{"formula": "LuWO4Cl", "sg": "P-1", "xc": "r2SCAN meta-GGA", "electron density-of-states effective mass [m₀]": 1.8, "N_C (300 K) [per cm³]": 5.9e+19, "CB1–CB2 separation [eV]": 0.31, "effective mass of a hole (m*_h) [m₀]": 2.0, "density of states effective mass of holes [m₀]": 4.8, "N_v at room temperature [per cm³]": 2.6e+20}
{"formula": "Sr₂Al₂SiO₇", "sg": "P2₁", "case": "at 300 kelvin", "xc": "r2SCAN meta-GGA", "lattice thermal conductivity along the a axis within a single 100 nm grain [W m⁻¹ K⁻¹]": 2.1, "lattice thermal conductivity along the b axis within a single 100 nm grain [W m⁻¹ K⁻¹]": 2.9, "lattice contribution to the thermal conductivity along c within one grain of size 100 nm [W m⁻¹ K⁻¹]": 2.8}
{"formula": "Zn₂InGa₉", "sg": "I4₁/amd", "xc": "r2SCAN meta-GGA", "R at λ = 450 nm [%]": 87, "R at λ = 550 nm [%]": 86, "R at λ = 633 nm [%]": 86, "R at λ = 650 nm [%]": 86}
{"formula": "NiCo₃O₈", "sg": "R3̄m", "case": "at 300 kelvin", "xc": "r2SCAN+U+rVV10", "cubic anharmonic force as a percentage of the harmonic force at classical thermal displacements": 12, "percentage of the inverse lifetime of heat-carrying phonons due to four-phonon collisions": 3, "coherence contribution to lattice thermal conductivity in percent": 1}
{"formula": "RbNdSe₂", "sg": "R3̄m", "xc": "HSE06 hybrid DFT", "electronic contribution to the dielectric constant": 4.87, "refr. index": 2.21, "Δn": 0.266, "sub-bandgap reflectance": 0.142, "α_e [Å³ per formula unit]": 17.3}
{"formula": "scheelite-type silver(I) perrhenate", "xc": "r2SCAN meta-GGA", "electronic contribution to the dielectric constant": 4.28, "ε_0 − ε_∞": 3.93, "refr. index": 2.07, "Δn": 0.003, "sub-bandgap reflectance": 0.121, "α_e [Å³ per formula unit]": 10.4}
{"formula": "Ba₂Au₅Ge₂", "sg": "P4/mmm", "xc": "r2SCAN meta-GGA", "bare Drude plasma energy [eV]": 4.51, "lowest bare plasma energy over all polarisations [eV]": 2.49, "energy of the lowest plasmon mode [eV]": 10.62, "localised surface plasmon Q factor (−ε_1/ε_2) for 633 nm light": 0.11, "solar absorptance of an opaque sample [%]": 48}
{"formula": "Ba₄Nb₂O₉", "sg": "P6₃/m", "case": "Ba vacancy (V(Ba)), 4f position, fractional coordinates 1/3, 2/3, 0.14", "xc": "r2SCAN with HSE06 band edges", "remark": "further charges may be stable", "zero-phonon line for electron capture in charge state 0 [eV]": 3.49}
{"formula": "TiNbC", "sg": "P3m1", "case": "ordering with P3m1 symmetry, 50% of pairs unlike", "xc": "r2SCAN meta-GGA", "average volume per atom [Å3/atom]": 14}
{"formula": "Sr₃CaNp₂N₆", "sg": "C2/m", "xc": "r2SCAN meta-GGA", "ΔE_hull [meV per atom]": 7, "E_coh [eV/atom]": 5.06, "crystallographic density D_x [g/cm³]": 7.25, "SOC-corrected formation energy [eV/atom]": -1.336}
{"formula": "Ga₃BP₄", "sg": "P4̄m2", "case": "+2.25% (001) biaxial strain", "xc": "MACE-MPA-0+D3(BJ) (machine-learned potential)", "energy relative to the unstrained structure [meV per atom]": 6.195, "⟨σ_∥⟩ (tension positive) [GPa]": 2.464}
{"formula": "ScS₂", "sg": "P2/c", "xc": "r2SCAN+rVV10", "formation energy from the elements [eV/atom]": -1.8}
{"formula": "Mg₂Ru₂SnGe", "sg": "P4mm", "xc": "r2SCAN meta-GGA", "mean Bader charge on magnesium atoms [e]": 1.58, "mean Bader charge on ruthenium atoms [e]": -1.00, "mean Bader charge on tin atoms [e]": -0.58, "mean Bader charge on germanium atoms [e]": -0.57}
{"formula": "moganite (SiO2)", "sg": "C2/c", "case": "+3% uniaxial strain along [100], other dimensions held", "xc": "HSE06+BSE", "lowest direct exciton binding energy [eV]": 1.162, "index of refraction at 589 nm (excitons included)": 1.591, "measured": "unstrained SiO2 (quartz, P3121): refractive index = 1.553 (at 589.3 nm, 293 K); unstrained SiO2 (α-quartz, P3121): exciton binding energy = 0.6 eV (single crystal, approximate, absorption edge minus first exciton peak)"}
{"formula": "CoMn4O8", "sg": "R-3m", "xc": "r2SCAN+U shifted to the HSE06 gap", "theoretical absorption onset relative to the band gap [eV]": 0.27, "direct absorption onset at α = 10 μm⁻¹ [eV]": 2.76, "absorption coefficient at 589 nm from direct transitions [per μm]": 0.00, "ideal PCE at 0.5 μm absorber thickness (direct transitions only) [%]": 12.9}
{"formula": "Cs3TlCe2Te6", "sg": "C2/m", "xc": "r2SCAN+rVV10", "theoretical direct gap E_g,dir with spin-orbit coupling included [eV]": 0.44}
{"formula": "TiNbMoPd", "sg": "P4mm", "xc": "r2SCAN meta-GGA", "ρλ along the worst axis [×10⁻¹⁶ Ω m²]": 11.3}
{"formula": "trimagnesium dinitride", "sg": "P6₃/mmc", "case": "-0.75% (0001) biaxial strain", "xc": "r2SCAN meta-GGA", "theoretical energy gap [eV]": 2.0, "measured": "unstrained Mg3N2 (Ia-3): band gap = 2.8 eV"}
{"formula": "Mg₂LuAu₂Ga₂", "sg": "R3̄m", "xc": "MS2", "density of electronic states g(E) within roughly 0.2 eV on either side of the Fermi level [states/eV per atom]": 0.433}
{"formula": "ErPdAl", "sg": "P-62m", "xc": "r2SCAN meta-GGA", "real permittivity ε′ at 633 nm": -0.62, "imaginary relative permittivity (2nk) at 633 nm": 14}
{"formula": "Sn₃SbAs₄", "sg": "Cmmm", "xc": "r2SCAN meta-GGA", "elastic constant C11 [GPa]": 122, "elastic constant C12 [GPa]": 28.5, "elastic constant C13 [GPa]": 63.4, "elastic constant C22 [GPa]": 160, "elastic constant C23 [GPa]": 28.3, "elastic constant C33 [GPa]": 122}
{"formula": "FeTiRuO₆", "sg": "P3̄1c", "xc": "r2SCAN+U", "∂E_g/∂p [meV/GPa]": -6.9, "theoretical volume deformation potential of the band gap a_V [eV]": 1.32, "d ln M/d ln V": 0.25, "bulk modulus [GPa]": 191}
{"formula": "Pt₅AgSi", "sg": "P4/mmm", "xc": "r2SCAN meta-GGA", "phonon energy ħω below which 50% of the resistivity ρ(77 K) arises [meV]": 10}
{"formula": "Ta₂IrAu", "sg": "P4/mmm", "xc": "r2SCAN meta-GGA", "electronic density of states at the Fermi level N(E_F) [per eV per atom]": 0.71}